First-principles data

formula	space group	system	theory	remark	result	measured
Nb<sub>2</sub>CuAl<sub>3</sub>	R-3m	(11-23) slab	r²SCAN+rVV10	-	surface energy σ 2.5 J/m²	-
L12 AuCu3	Pm-3m	Ga substituting for Cu, 1 in 24	AM05	doubtful: it includes the strain energy of another functional's geometry	substitution energy E<sub>sub</sub> -0.4 eV	-
MnAl	Pmma	-	r2SCAN meta-GGA	-	degree of current spin polarization (negative when minority-spin dominated) 0.00 %; minimum plasma frequency over all directions 2.71 eV; plasma frequency maximized over polarization directions 3.05 eV; product of bulk resistivity and electron mean free path 20.7 10⁻¹⁶ Ω m²; ρλ along the best axis 19.2 10⁻¹⁶ Ω m²; ρλ along the worst axis 22.8 10⁻¹⁶ Ω m²	-
ScHfSnN	P6<sub>3</sub>mc	-	r2SCAN meta-GGA	-	ρ<sub>ab</sub> (phonon-limited, 300 K) 15.73 μΩ·cm; c-axis resistivity due to electron-phonon scattering at 300 K 36.22 μΩ·cm; electron-phonon coupling strength λ 0.407; electronic mean free path ℓ at 300 K 7.863 nm	-
SiSeS	P2<sub>1</sub>/c	600 K	r²SCAN+rVV10	-	median speed of the phonons responsible for heat conduction along the easiest heat-flow direction 1.8 km s⁻¹; median lifetime of the phonons responsible for heat conduction along the easiest heat-flow direction 4.9 ps	-
FePd<sub>2</sub>Ni<sub>6</sub>	C2/m	(100) slab, film 10.2 angstroms in thickness	r2SCAN meta-GGA	-	magnetic moment 0.9 Bohr magnetons per atom	-
Hf3ZrS8	R-3m	Hf on Zr's site, in the growth that favours it most	r²SCAN+rVV10 with HSE06 band edges	-	formation energy at the VBM for charge state +2 0.89 eV; formation energy at the VBM for charge state 0 -0.05 eV	-
WNbRuCu	P2/m	-	HSE06 hybrid DFT	-	theoretical bandgap 0.0 eV	-
HfZrSbAs	P-3m1	-	r2SCAN meta-GGA	-	ρλ product along the least favorable axis 54.5 ×10⁻¹⁶ Ω m²	-
CdHgZn<sub>4</sub>Te<sub>6</sub>	P3m1	-	DFT (PBEsol)	-	enthalpy of formation -0.3 eV per atom	-
Au<sub>2</sub>InGaTe<sub>4</sub>	I-4	-	r²SCAN+rVV10	-	L* (CIELAB colour) 64; a* (CIELAB colour) 6; CIELAB yellow-blue coordinate b* -1; CIELAB chroma C* 6	-
CsAgZrSeS<sub>2</sub>	P2<sub>1</sub>/m	-	DD-RSH-CAM with spin-orbit coupling	-	offset of the lowest direct gap above the band gap calculated with DD-RSH-CAM 0.09 eV	-
Ca<sub>2</sub>Sc<sub>2</sub>Sb<sub>2</sub>O	I4/mmm	-	r2SCAN meta-GGA	-	stiffness coefficient c<sub>11</sub> 124 GPa; stiffness coefficient c<sub>12</sub> 56.8 GPa; stiffness coefficient c<sub>13</sub> 40.7 GPa; stiffness coefficient c<sub>33</sub> 92.1 GPa; stiffness coefficient c<sub>44</sub> 37.6 GPa; stiffness coefficient c<sub>66</sub> 43.2 GPa	-
Sc<sub>6</sub>GeS<sub>4</sub>	Cmcm	-	r2SCAN meta-GGA	-	shortest Sc–S distance 2.49 angstrom; shortest Sc–Ge distance 2.71 angstrom	-
MoSb<sub>2</sub>O<sub>6</sub>	P-1	(100) slab, outermost layer Sb, subsurface O and O, from the bulk band edges	r2SCAN meta-GGA	-	surface ionization energy 5.4 eV	-
NaBeSb	P6<sub>3</sub>/mmc	(11-20) slab, film 8.3 angstroms in thickness	r2SCAN meta-GGA	-	surface energy σ 0.7 J/m²	-
NbNi<sub>3</sub>Zn<sub>2</sub>	P4/mmm	-	r2SCAN meta-GGA	-	bulk modulus B 182 GPa	-
BaLaNiS3	Cmcm	-	r²SCAN+rVV10	-	DOS effective mass m<sub>d</sub>* of the conduction band 2.8 m₀; conduction band effective density of states N<sub>c</sub> at 300 K 1.2e+20 cm^-3; energy offset of the next same-spin conduction band 0.04 eV; hole mass 2.4 m₀; m<sub>dh</sub>* 2.5 m₀; effective DOS N<sub>v</sub> (T = 300 K) 1e+20 cm^-3	-
Hf2SbAs	P63/mmc	-	r2SCAN meta-GGA	-	Hf 5d orbital occupancy per atom 3.2; Hf 5d-band center vs. E<sub>F</sub> (occupied states) -3.10 eV; Sb 5s orbital occupancy per atom 1.5; Sb 5s-band center vs. E<sub>F</sub> (occupied states) -10.16 eV; Sb 5p orbital occupancy per atom 3.7; Sb 5p-band center vs. E<sub>F</sub> (occupied states) -3.36 eV	-
rhombohedral As<sub>2</sub>Te<sub>3</sub>	-	-	HSE06+D3(BJ)	-	average volume per atom 26 Å^3/atom	As2Te3 (C2/m): volume = 28.47 Å³/atom (diffraction)
Ag<sub>3</sub>Sn(100) [Pmmn]/GeTe(110) [Fm-3m] stack	-	-	r²SCAN+rVV10	this method failed a lab check: work of separation	ideal work of separation 0.86 J/m²	-
Mg6PdPt5	Cmmm	-	r2SCAN meta-GGA	-	Drude plasma frequency 6.58 eV; Fermi velocity v<sub>F</sub> (rms) 11.4 ×10⁵ m/s; ρλ 13.3 ×10⁻¹⁶ Ω m²; plasma frequency along the direction where it is lowest 6.05 eV; largest principal plasma frequency 7.48 eV; product of bulk resistivity and mean free path (ρ<sub>0λ</sub>) along the optimal axis 10.1 ×10⁻¹⁶ Ω m²	-
Ca<sub>2</sub>Hf<sub>3</sub>O<sub>8</sub>	C2/m	-	HSE12	-	theoretical bandgap 6.3 eV	-
crystalline Nb<sub>3</sub>ZrN<sub>4</sub>/a-ZrO<sub>2</sub>	-	-	r2SCAN meta-GGA	a learned potential made the glass; this method failed its lab check	effective metal work function 3.596 eV	-